ZrTi5Zn6 (Immm) | r²SCAN | distance to the convex hull: 38 meV atom⁻¹ | E_coh: 3.40 eV per atom | DOS at EF: 0.27 per eV per atom | bare linear specific-heat coefficient γb: 7.6 mJ/(mol K²) | density: 6.33 g/cm³
Zr12Co6Sb (Im-3) | r²SCAN | distance to the convex hull: 135 meV atom⁻¹ | E_coh: 5.41 eV per atom | DOS at EF: 0.96 per eV per atom | bare linear specific-heat coefficient γb: 43.1 mJ/(mol K²) | density: 7.12 g/cm³ | formation energy E_f calculated with spin–orbit coupling (SOC): -0.195 eV per atom
Ti2Co (I4/mcm), on the lattice of Zr2Co | PBEsol+DMFT | electronic heat capacity coefficient: 14.415 mJ/(mol K²) [experiment: Ti2Co (Fd-3m): Sommerfeld coefficient 5.85 mJ/(mol K²) (by heat capacity, on a single crystal)]
Sc2Ni17 (R-3m) | r²SCAN | distance to the convex hull: 35 meV atom⁻¹ | E_coh: 4.72 eV per atom | DOS at EF: 1.09 per eV per atom | bare linear specific-heat coefficient γb: 48.6 mJ/(mol K²) | density: 8.07 g/cm³
Li3MoO4 (P-1) | r2SCAN, harmonic, at constant volume | CV(298 K) from r2SCAN harmonic phonons: 147.2 J/(mol K)
CrSn2Se4 (Pbam) | r²SCAN | distance to the convex hull: 77 meV atom⁻¹ | E_coh: 3.38 eV per atom | DOS at EF: 0.39 per eV per atom | bare linear specific-heat coefficient γb: 6.37 mJ/(mol K²) | density: 5.61 g/cm³ | formation energy E_f calculated with spin–orbit coupling (SOC): -0.503 eV per atom
Pd5Al6 (P-3m1) | a learned potential, harmonic, on a structure that the potential relaxed and DFT didn't | ω_upper/ω_lower of the lowest phonon gap (MLIP, 1 if none): 1.05 | zero-point energy from a machine-learned potential: 36.2 meV atom⁻¹ | S_vib (298 K, MLIP): 339 J/(mol K)
Ba8RhPd2Pt (Cmmm) | r²SCAN | distance to the convex hull: 8 meV atom⁻¹ | E_coh: 3.43 eV per atom | DOS at EF: 0.44 per eV per atom | bare linear specific-heat coefficient γb: 12.4 mJ/(mol K²) | density: 5.11 g/cm³ | formation energy E_f calculated with spin–orbit coupling (SOC): -0.443 eV per atom
CdZnSn2Sb4 (I-4) | r2SCAN+rVV10 | vibrational contribution to the entropy at 50 K: 65.6 J/(mol K) | vibrational contribution to the entropy at 100 K: 149.6 J/(mol K) | vibrational contribution to the entropy at 200 K: 268.0 J/(mol K) | vibrational contribution to the entropy at 298 K: 344.0 J/(mol K) | vibrational contribution to the entropy at 600 K: 480.8 J/(mol K) | vibrational contribution to the entropy at 1000 K: 582.4 J/(mol K)
Nb5Te (Cmmm) | r²SCAN | distance to the convex hull: 75 meV atom⁻¹ | E_coh: 5.84 eV per atom | DOS at EF: 0.62 per eV per atom | bare linear specific-heat coefficient γb: 8.82 mJ/(mol K²) | density: 8.86 g/cm³ | formation energy E_f calculated with spin–orbit coupling (SOC): -0.095 eV per atom
BaAg2SnTeS3 (P1) | r2SCAN+rVV10 | vibrational contribution to the entropy at 50 K: 76.8 J/(mol K) | vibrational contribution to the entropy at 100 K: 159.2 J/(mol K) | vibrational contribution to the entropy at 200 K: 272.0 J/(mol K) | vibrational contribution to the entropy at 298 K: 345.6 J/(mol K) | vibrational contribution to the entropy at 600 K: 480.8 J/(mol K) | vibrational contribution to the entropy at 1000 K: 582.4 J/(mol K)
Hf3Zr3FeSe2 (P31m), 2 + 2 superlattice | PBEsol+DMFT | electronic heat capacity coefficient: 15.525 mJ/(mol K²)
HfZrRuCo (F-43m), (110) slab, 4.5 Å film | PBEsol+DMFT | electronic heat capacity coefficient: 10.268 mJ/(mol K²)
BaCuBiP (P4/nmm) | r2SCAN+rVV10 | distance to the convex hull: 81 meV atom⁻¹ | E_coh: 3.76 eV per atom | DOS at EF: 0.50 per eV per atom | bare linear specific-heat coefficient γb: 4.76 mJ/(mol K²) | density: 6.99 g/cm³ | formation energy E_f calculated with spin–orbit coupling (SOC): -0.650 eV per atom
Sc5TiC4 (C2/m) | r²SCAN | distance to the convex hull: 61 meV atom⁻¹ | E_coh: 6.15 eV per atom | DOS at EF: 0.20 per eV per atom | bare linear specific-heat coefficient γb: 4.8 mJ/(mol K²) | density: 3.57 g/cm³
Ni3Ga2Al2 (R-3m) | r²SCAN | distance to the convex hull: 35 meV atom⁻¹ | E_coh: 4.35 eV per atom | DOS at EF: 0.39 per eV per atom | bare linear specific-heat coefficient γb: 6.37 mJ/(mol K²) | density: 6.76 g/cm³
Sc4FeCo3 (I4/mmm), (100) slab, 4.3 Å film | PBEsol+DMFT | electronic heat capacity coefficient: 81.44 mJ/(mol K²)
cubic dysprosia (Dy2O3) | r²SCAN | isochoric heat capacity CV at T = 50 K: 18.5 J/(mol K) | isochoric heat capacity CV at T = 100 K: 45.0 J/(mol K) | isochoric heat capacity CV at T = 200 K: 83.5 J/(mol K) | isochoric heat capacity CV at T = 298 K: 101.5 J/(mol K) | isochoric heat capacity CV at T = 600 K: 118.0 J/(mol K) | isochoric heat capacity CV at T = 1000 K: 122.0 J/(mol K) [experiment: heat capacity 116.3 J/(mol K) (298.15 K, evaluated compilation)]
LaSn2 (Cmmm) | r²SCAN | isochoric heat capacity CV at T = 50 K: 42.0 J/(mol K) | isochoric heat capacity CV at T = 100 K: 63.3 J/(mol K) | isochoric heat capacity CV at T = 200 K: 71.7 J/(mol K) | isochoric heat capacity CV at T = 298 K: 73.5 J/(mol K) | isochoric heat capacity CV at T = 600 K: 74.4 J/(mol K) | isochoric heat capacity CV at T = 1000 K: 74.7 J/(mol K)
amorphous Fe56Ni27B17 | r²SCAN (remark: a learned potential made the glass) | S_vib(300 K): 3.16 k_B per atom | energy of zero-point motion: 45.9 meV atom⁻¹
Fe2In3 (P-3m1) | PBEsol+DMFT | electronic heat capacity coefficient: 156.45 mJ/(mol K²)
Ti4NbCu3 (P4/mmm) | PBEsol+DMFT | electronic heat capacity coefficient: 55.776 mJ/(mol K²)
Y2IrCu2 (C2/c) | r²SCAN | distance to the convex hull: 66 meV atom⁻¹ | E_coh: 5.09 eV per atom | DOS at EF: 0.48 per eV per atom | bare linear specific-heat coefficient γb: 5.70 mJ/(mol K²) | density: 8.62 g/cm³ | formation energy E_f calculated with spin–orbit coupling (SOC): -0.458 eV per atom
CaZr4(PO4)6 (calcium zirconium phosphate) (R-3) | r²SCAN | vibrational contribution to the entropy at 50 K: 49 J/(mol K) | vibrational contribution to the entropy at 100 K: 164 J/(mol K) | vibrational contribution to the entropy at 200 K: 402 J/(mol K) | vibrational contribution to the entropy at 298 K: 609 J/(mol K) | vibrational contribution to the entropy at 600 K: 1074 J/(mol K) | vibrational contribution to the entropy at 1000 K: 1480 J/(mol K)